[r2SCAN+rVV10] NaTlZrCl₆ in P3̄1c: 6s orbital population per Tl atom (occupied states) = 2.0, occupied Tl 6s band center relative to the valence band maximum = -2.85 eV, 6p orbital population per Tl atom (occupied states) = 0.7, 4d orbital population per Zr atom (occupied states) = 2.4, 3p orbital population per Cl atom (occupied states) = 5.5, occupied Cl 3p band center relative to the valence band maximum = -2.11 eV
[r²SCAN] SrAu₃Ge in P4/nmm, (201) slab, Ge-terminated, with Au beneath: surface relaxation Δz of the outer Ge atoms (relative to the slab center, outward positive) = 0.01 Å
[r²SCAN] Zr₂Rh₂Ga₃ in C2/m: V/N = 16.8 Å^3/atom
[r2SCAN+SOC] Ca₆PtAg in Amm2, uniaxially strained by +0.75% along [010]: density of electronic states g(E) within roughly 0.2 eV on either side of the Fermi level = 0.703 states/eV per atom, E_strain = 0.109 meV/atom, uniaxial stress (tension positive) = 0.202 GPa
[r2SCAN+rVV10] Rh (111)/YSF (0001) junction: shortest distance across the interface = 2.17 Å, interfacial dipole energy = -0.209 eV
[r²SCAN] ordered CaMg₀.₅Zn₁.₅Sn₂ in P4̄m2: K0 = 53 GPa
[r²SCAN] K₃MoO₃(PO₄) in C2/m, T/K = 300: third- to second-order force ratio F3/F2 in percent at classical thermal displacements = 16
[GGA-PBEsol] ordered ZnTe₀.₂Se₀.₈ in Immm: softest optical mode frequency at q = 0 (negative if unstable) = -46.68 cm-1
[r²SCAN] Sc2HfRh4Zn in R-3m: average Sc Bader charge = 1.58 e, average Hf Bader charge = 1.65 e, average Rh Bader charge = -1.25 e, average Zn Bader charge = 0.19 e
[r²SCAN] RbY₃F₁₀ in Fm3̄m: V/N = 13.9 Å^3/atom; vs experiment: RbY3F10 (P63mc): volume 13.91 Å³/atom (293 K, diffraction)
[r2SCAN+rVV10] RbTl₂VSe₄ in I4̄2m: principal component of the electric field gradient at the rubidium site = -4.42 ×10²¹ V/m², rubidium electric field gradient (EFG) asymmetry parameter = 0.00, absolute value of eQV_zz/h at the rubidium nucleus = 14.3 MHz, highest NQR transition frequency for Rb = 7.13 MHz, principal component of the electric field gradient at the thallium site = -13.7 ×10²¹ V/m², thallium electric field gradient (EFG) asymmetry parameter = 0.29
[HSE] RbDyO2 in R-3m, interstitial O (remark: 4f levels left out): donor level (+/0) above Ev = 0.67 eV, donor level (+/0) below Ec = 4.41 eV, transition level (0/2-) above Ev = 3.26 eV, transition level (0/2-) below Ec = 1.82 eV
[r2SCAN+rVV10] Bi2Sb2Te3Se3 in R3m: B/G = 1.61, longitudinal sound velocity = 2.92 km/s, transverse sound velocity = 1.71 km/s, average sound velocity = 1.89 km/s, θD = 179 K, minimum lattice thermal conductivity = 0.36 W m-1 K-1
[G0W0 with spin-orbit coupling] Rb3InSb2 in Ibam: calculated Eg = 1.42 eV
[r²SCAN] Gd2ScNbO7 in Imma: magnetic moment per atom = 0.00 Bohr magnetons per atom
[r²SCAN] TiCrIr₂B₂ in P6̄2m: unsigned on-site spin magnetic moment (Cr, w/ SOC) = 1.89 Bohr magnetons, total ms (with SOC) = 0.70 μB per formula unit